Simulation summary

Al<sub>3.778</sub>B<sub>0.222</sub>C<sub>3</sub> (R-3m, No. 166), random solid solution by HSE06 -> calculated E<sub>g</sub>^SOC 2.22 eV, calculated minimum direct band gap over the sampled k-points 2.96 eV, calculated band gap bowing parameter -1.69 eV
WPdAu (P4/nmm) by r²SCAN -> calculated E<sub>g</sub>^SOC 0.00 eV
CuAl<sub>x</sub>Ga<sub>1−x</sub>Se<sub>2</sub> (x = 0.5) (I-42d, No. 122), random solid solution by HSE06 -> calculated E<sub>g</sub>^SOC 1.73 eV, calculated band gap bowing parameter 0.26 eV [expt.: undoped CuAl0.5Ga0.5Se2 (alloy): band gap = 2.21 eV (single crystal, 10 K, from A exciton series, wavelength-modulated reflectivity)]
monoclinic Ba<sub>5</sub>Au<sub>2</sub>O<sub>2</sub> (C2/m, No. 12) by r2SCAN+rVV10 -> calculated E<sub>g</sub>^SOC 0.00 eV
tetragonal Zr<sub>2</sub>Ni<sub>2</sub>SnSb (I-42d, No. 122) by HSE06 -> calculated E<sub>g</sub>^SOC 0.00 eV
InP<sub>1−x</sub>As<sub>x</sub> (x = 0.756) (F-43m, No. 216), random solid solution by HSE06 -> calculated E<sub>g</sub>^SOC 0.57 eV, calculated band gap bowing parameter 0.08 eV
monoclinic Ba<sub>6</sub>P<sub>2</sub>TeBr<sub>3</sub> (C2/m, No. 12) by r2SCAN+rVV10 -> calculated E<sub>g</sub>^SOC 0.00 eV
tetragonal Pd<sub>5</sub>GeBi (P4/mmm, No. 123) by r²SCAN -> calculated E<sub>g</sub>^SOC 0.00 eV
Y<sub>x</sub>In<sub>1−x</sub>TaO<sub>4</sub> (x = 0.35) (P2/c, No. 13), random solid solution by HSE06 -> calculated E<sub>g</sub>^SOC 5.40 eV, calculated direct band gap 5.66 eV
tetragonal Ba<sub>2</sub>Pd<sub>3</sub>SnSb<sub>4</sub> (P-4m2, No. 115) by HSE06 -> calculated E<sub>g</sub>^SOC 0.00 eV
tetragonal TlMnSeF<sub>2</sub> (P4/mmm, No. 123) by r²SCAN -> calculated E<sub>g</sub>^SOC 0.00 eV
monoclinic HfRh<sub>2</sub>Pt<sub>8</sub> (C2/m, No. 12) by r²SCAN -> calculated E<sub>g</sub>^SOC 0.00 eV
rhombohedral CuInO<sub>3</sub> (R3m, No. 160) by HSE06 -> calculated E<sub>g</sub>^SOC 0.26 eV, calculated minimum direct band gap with spin-orbit coupling 0.33 eV
orthorhombic Sc<sub>5</sub>TaIr<sub>6</sub> (Immm, No. 71) by r²SCAN -> calculated E<sub>g</sub>^SOC 0.00 eV
orthorhombic ZrIrGe (Pnma, No. 62) by r²SCAN -> calculated E<sub>g</sub>^SOC 0.00 eV [expt.: band gap = 0 eV (a metal, no gap)]
monoclinic KCuPuSeS<sub>2</sub> (P2<sub>1</sub>/m, No. 11) by r2SCAN+rVV10 -> calculated E<sub>g</sub>^SOC 0.00 eV
orthorhombic Tb<sub>3</sub>Au<sub>5</sub>Zn (Cmcm, No. 63) by r²SCAN (remark: 4f levels left out) -> calculated E<sub>g</sub>^SOC 0.00 eV
monoclinic Li<sub>4</sub>Cu<sub>3</sub>Cr<sub>3</sub>Sb<sub>2</sub>O<sub>16</sub> (Cm, No. 8) by r2SCAN+U -> calculated E<sub>g</sub>^SOC 0.00 eV
monoclinic Y<sub>2</sub>Ir<sub>2</sub>Si<sub>2</sub>C (C2/m, No. 12) by r²SCAN -> calculated E<sub>g</sub>^SOC 0.00 eV
alpha-NaHg by r²SCAN -> calculated E<sub>g</sub>^SOC 0.00 eV
hexagonal Sc<sub>3</sub>PdPtIn<sub>3</sub> (P-6, No. 174) by r²SCAN -> calculated E<sub>g</sub>^SOC 0.00 eV
Hf4SnC2Te (P-6m2) by r²SCAN -> calculated E<sub>g</sub>^SOC 0.00 eV
LaPd5Sb (R-3) by HSE06 -> calculated E<sub>g</sub>^SOC 0.00 eV
tetragonal Ba<sub>4</sub>GaSb<sub>4</sub> (P4<sub>2</sub>/nmc, No. 137) by r2SCAN+rVV10 -> calculated E<sub>g</sub>^SOC 0.00 eV
MnNiIr2 (I-4m2) by r²SCAN -> calculated E<sub>g</sub>^SOC 0.00 eV
Sc3IrCu2Al3 (P-62m) by r²SCAN -> calculated E<sub>g</sub>^SOC 0.00 eV
Gd2IrPb (P4/mmm) by r²SCAN -> calculated E<sub>g</sub>^SOC 0.00 eV
orthorhombic Sc<sub>5</sub>BiSb<sub>4</sub> (Immm, No. 71) by r2SCAN+rVV10 -> calculated E<sub>g</sub>^SOC 0.00 eV
orthorhombic Ni<sub>5</sub>Ir<sub>2</sub>Zn (Fmm2, No. 42) by r²SCAN -> calculated E<sub>g</sub>^SOC 0.00 eV
HfCu4Al8 (I4/mmm) by r²SCAN -> calculated E<sub>g</sub>^SOC 0.00 eV
triclinic Ag<sub>31</sub>N<sub>16</sub>S<sub>8</sub>O<sub>16</sub>I (P1, No. 1) by r2SCANh -> calculated E<sub>g</sub>^SOC 1.79 eV, density 6.38 g/cm^3, ΔE vs. competing phases 423 meV atom⁻¹
Mg<sub>x</sub>Zn<sub>1−x</sub>SiP<sub>2</sub> (x = 0.125) (I-42d, No. 122), random solid solution by HSE06 -> calculated E<sub>g</sub>^SOC 2.00 eV, calculated band gap bowing parameter -0.09 eV